- Mn2TiV3(PO4)6 [P1]: r²SCAN+U maximum sphere-projected spin moment 4.35 Bohr magnetons
- TiPd [P4/mmm]: DFT (r2SCAN) maximum sphere-projected spin moment 0.65 Bohr magnetons
- CoCrTe$_{4}$ [#10]: r²SCAN+rVV10 maximum sphere-projected spin moment 2.98 Bohr magnetons
- Mg$_{4}$MnSe$_{5}$ [#82]: r²SCAN+rVV10 maximum sphere-projected spin moment 4.32 Bohr magnetons
- V$_{3}$(PO$_{4}$)$_{2}$ [#14]: r²SCAN+U maximum sphere-projected spin moment 2.30 Bohr magnetons, min E(other magnetic orders) − min E(altermagnetic orders) -7.9 meV per magnetic atom
- Zr$_{8}$Fe$_{2}$Rh [#12]: DFT (r2SCAN) maximum sphere-projected spin moment 1.06 Bohr magnetons
- Na$_{2}$NpSe$_{3}$ [#12]: r²SCAN+rVV10 maximum sphere-projected spin moment 3.04 Bohr magnetons
- Sr$_{3}$CuIrO$_{6}$ [#15]: DFT (r2SCAN) maximum sphere-projected spin moment 0.59 Bohr magnetons, average spin splitting within 1 eV below the valence band maximum 0.024 eV, avg. spin splitting (CBM to CBM + 1 eV) 0.016 eV, min E(other magnetic orders) − min E(altermagnetic orders) -0.1 meV per magnetic atom
- CoInZrS3 [Cmcm]: DFT (r2SCAN) maximum sphere-projected spin moment 1.74 Bohr magnetons
- Sr3La3Zn2RuO12 [Cm]: DFT (r2SCAN) maximum sphere-projected spin moment 1.53 Bohr magnetons
- K$_{5}$CoPoO$_{2}$ [#123]: r²SCAN+rVV10 maximum sphere-projected spin moment 1.68 Bohr magnetons
- V$_{12}$Al$_{3}$Ge [#47]: DFT (r2SCAN) maximum sphere-projected spin moment 1.14 Bohr magnetons
- PuCu$_{2}$ [#74]: DFT (r2SCAN) maximum sphere-projected spin moment 4.90 Bohr magnetons
- MgVPt$_{14}$ [#123]: DFT (r2SCAN) maximum sphere-projected spin moment 1.10 Bohr magnetons
- trirutile-type NiSb$_{2}$O$_{6}$: r²SCAN+U maximum sphere-projected spin moment 1.71 Bohr magnetons, min E(other magnetic orders) − min E(altermagnetic orders) -6.9 meV per magnetic atom; vs experiment: ordered moment 1.6 μB (for Ni, 1.5 K, neutron powder diffraction)
- CrPd2Pt5 [I4/mmm]: DFT (r2SCAN) maximum sphere-projected spin moment 3.05 Bohr magnetons
- Y$_{2}$Fe$_{3}$Al$_{9}$ [#63]: DFT (r2SCAN) maximum sphere-projected spin moment 2.12 Bohr magnetons, min E(other magnetic orders) − min E(altermagnetic orders) -13 meV per magnetic atom
- MnPd6Cu [Fm-3m]: DFT (r2SCAN) maximum sphere-projected spin moment 4.20 Bohr magnetons
- MnW$_{2}$Cl$_{10}$ [#15]: r²SCAN+U+rVV10 maximum sphere-projected spin moment 4.41 Bohr magnetons
- AgPdCl$_{6}$ [#15]: r²SCAN+rVV10 maximum sphere-projected spin moment 0.36 Bohr magnetons
- La$_{2}$CoC [#59]: DFT (r2SCAN) maximum sphere-projected spin moment 0.52 Bohr magnetons
- Li2Pb3USe6 [C2/m]: r²SCAN+rVV10 maximum sphere-projected spin moment 2.01 Bohr magnetons
- GdTa$_{3}$O$_{9}$ [#11]: DFT (r2SCAN) maximum sphere-projected spin moment 6.89 Bohr magnetons
- Cu$_{2}$NiSbS$_{4}$ [#121]: DFT (r2SCAN) maximum sphere-projected spin moment 0.87 Bohr magnetons